First-principles data

## Zr4MoIn3 [P4/mmm]
DFT (r2SCAN) results
L*: 78
a* (CIELAB colour): 0.00
b* (CIELAB color): 1
metric chroma C*$_{ab}$: 1

## C$_9$H$_7$ClN$_2$S$_2$ [P2$_1$]
DFT (r2SCAN) results
r2SCAN band gap before spin-orbit correction: 1.87 eV

## V$_3$CrNa$_3$Se$_8$ [R-3m]
DFT (r2SCAN) results
shortest Cr–Se bond length: 2.56 angstrom
shortest V–Se bond length: 2.56 angstrom
shortest Na–Se bond length: 2.95 angstrom

## Sn$_3$V$_{12}$As [Pmmm]
DFT (r2SCAN) results
V-3d N(E$_F$) per eV per V atom: 1.09
Sn-5s N(E$_F$) per eV per Sn atom: 0.008
Sn-5p N(E$_F$) per eV per Sn atom: 0.11
As-4s N(E$_F$) per eV per As atom: 0.009
As-4p N(E$_F$) per eV per As atom: 0.069

## BeZnS$_2$ [Pmc2$_1$]
hybrid DFT (HSE06) results
ion-clamped dielectric constant: 5.05
optical refractive index: 2.25
optical anisotropy Δn: 0.035
reflectance R (hν < E$_g$): 0.147
electronic polarisability: 9.26 Å³ per formula unit

## Ta4Nb3Mo4 [C2/m]
DFT (r2SCAN) results
average QTAIM charge of Ta: 0.21 e
average QTAIM charge of Nb: 0.38 e
average QTAIM charge of Mo: -0.50 e

## Rb$_3$CrO$_8$ [I-42m]
DFT (r2SCAN) results
first-neighbor distance r(O–O): 1.43 angstrom
shortest Cr–O bond length: 1.87 angstrom
shortest Rb–O bond length: 2.80 angstrom

## PdBa$_4$O$_6$ [R-3c]
r2SCAN shifted to the HSE06 gap results
refractive index at 589 nm (E ⊥ c): 2.26
n (E ∥ c, λ = 589 nm): 2.29

## B2 BeCu
DFT (r2SCAN) results
remark: metallic, and in good metals electrons carry most of the heat
κ$_{el}$ at room temperature from the Wiedemann–Franz relation: 190 W/mK
B/G ratio: 1.93
longitudinal sound velocity: 6.46 km s⁻¹
transverse elastic wave velocity v$_t$: 3.57 km s⁻¹
Debye sound velocity v$_D$: 3.98 km s⁻¹
Debye temperature θ$_D$: 559 K
minimum phonon thermal conductivity: 1.7 W/mK

## Pd2Pt4Bi [C2/m]
DFT (r2SCAN) results
4d orbital population per Pd atom (occupied states): 9.3
centre of gravity of the occupied Pd 4d states with respect to the Fermi energy: -2.84 eV
5d orbital population per Pt atom (occupied states): 9.0
centre of gravity of the occupied Pt 5d states with respect to the Fermi energy: -3.02 eV
6s orbital population per Bi atom (occupied states): 1.7
centre of gravity of the occupied Bi 6s states with respect to the Fermi energy: -11.54 eV

## KVO2(SeO4)·3H2O [P21]
DFT (r2SCAN) results
mean K on-site force constant: 29 N/m
mean V on-site force constant: 662 N/m
mean H on-site force constant: 264 N/m
mean Se on-site force constant: 940 N/m
mean O on-site force constant: 370 N/m

## Mo3AsP2 [R32], R32 order with 58% unlike pairs
mTASK results
DOS near E$_F$ (about ±0.4 eV): 0.365 states/eV per atom

## Al$_2$CuHf$_6$ [P-62m]
DFT (r2SCAN) results
calculated electronic band gap: 0.00 eV

## Ni$_2$Sc$_6$Si [Immm]
DFT (r2SCAN) results
avg. imaginary dielectric constant from band-to-band transitions (800–2500 nm): 39.8
average C$_{abs}$/V of a small sphere in water (λ = 700–1350 nm): 5.5 μm² per μm³
average C$_{abs}$/V of a small sphere in water (λ = 400–700 nm): 17.3 μm² per μm³

## PuMnI$_6$ [P-31m]
r2SCAN+U+rVV10 results
E(VB) − E(VB−1) in the spin channel of the valence-band maximum: 0.00 eV

## PuMnRbSe$_3$ [P2$_1$/m]
r2SCAN+rVV10 results
magnitude of the spin contribution to the manganese magnetic moment in the presence of SOC: 4.08 μB
magnitude of the spin contribution to the plutonium magnetic moment in the presence of SOC: 4.57 μB

## MgZn3F8 [Cm], holes
HSE06+SOC results
(S²σ/τ)_max at room temperature: 9.8 ×10¹⁰ W/(m K² s)
(S²σ/τ)_max at T = 600 K: 17 ×10¹⁰ W/(m K² s)
(S²σ/τ)_max at T = 900 K: 21 ×10¹⁰ W/(m K² s)

## K$_4$H$_3$F [I4/mmm], under 1.5 GPa
hybrid DFT (HSE06) results
calculated E$_g$ (direct): 4.813 eV

## ULi$_2$Rb$_2$Se$_4$ [C2/m]
r2SCAN+rVV10 shifted to the HSE06 gap results
n(0): 2.10
ion-clamped dielectric constant: 4.40
refractive index n (λ = 589 nm): 2.18
zero-frequency electronic birefringence Δn(0): 0.103
birefringence (λ = 589 nm): 0.134
E$_{onset}$ (direct absorption, α = 1/μm): 2.81 eV

## YC$_3$N$_5$ [P2$_1$/c]
DFT (r2SCAN) results
calculated minimum direct energy gap: 2.53 eV

## SnCoO$_3$ [R3c], T = 600 K
r2SCAN+U results
κ$_{lat}$ (a axis): 6.3 W/mK
lattice thermal conductivity along the b axis: 6.3 W/mK
lattice thermal conductivity along [001]: 6.8 W/mK

## IrRhMg$_4$La$_2$ (001) [Amm2], terminated by half a layer of La over 2 Mg
DFT (r2SCAN) results
vacuum work function: 3.02 eV

## PdNi$_3$Zr$_2$HfAs$_4$ [Pm], holes
HSE06+SOC results
(S²σ/τ)_max at room temperature: 0.65 ×10¹⁰ W/(m K² s)
(S²σ/τ)_max at T = 600 K: 1.5 ×10¹⁰ W/(m K² s)
(S²σ/τ)_max at T = 900 K: 1.5 ×10¹⁰ W/(m K² s)

## AgPt$_2$Sc$_4$ [R-3m]
DFT (r2SCAN) results
L*: 68
a* (CIELAB colour): 10
b* (CIELAB color): 7
metric chroma C*$_{ab}$: 12

## Ir$_3$W$_2$B$_5$ [Imm2]
DFT (r2SCAN) results
shear modulus: 197 GPa
E-modulus: 492 GPa

## MnO$_2$ (110) [I4/m], film thickness 6.9 Å
hybrid DFT (HSE06) results
remark: not the ground state
γ$_{surf}$: 0.89 J/m2

## tetragonal CdSnP$_2$(100)/tetragonal InGaP$_2$(001) [zincblende (100)], coincidence cell 4
hybrid DFT (HSE06) results
remark: not checked against measurements
valence band offset (CdSnP$_2$ relative to InGaP$_2$): 0.01 eV
conduction band offset (CdSnP$_2$ relative to InGaP$_2$): -0.58 eV

## Al$_7$ScN$_8$ [Cm], Tm substitutional on Sc, optimal growth conditions for forming the defect
r2SCAN with HSE06 band edges results
defect formation energy at mid-gap: 0.69 eV

## Zr3NiP2 [Pnma]
DFT (r2SCAN) results
average QTAIM charge of Zr: 1.35 e
average QTAIM charge of Ni: -0.71 e
average QTAIM charge of P: -1.66 e

## Sc$_2$AsTe [R-3m]
DFT (r2SCAN) results
5s orbital population per Te atom (occupied states): 1.7
centre of gravity of the occupied Te 5s states with respect to the Fermi energy: -12.40 eV
5p orbital population per Te atom (occupied states): 4.7
centre of gravity of the occupied Te 5p states with respect to the Fermi energy: -4.02 eV

## AlB2-type TiB$_2$, +2.4% uniaxial deformation along [11-20]
DFT (r2SCAN) results
volume per atom: 8.7 A^3/atom
measured: unstrained TiB2 (P6/mmm): volume = 8.59 Å³/atom (diffraction)

## Pd$_3$Co (100) [P4/mmm], terminated by half a layer of CoPd over 2 Pd
DFT (r2SCAN) results
vacuum work function: 4.60 eV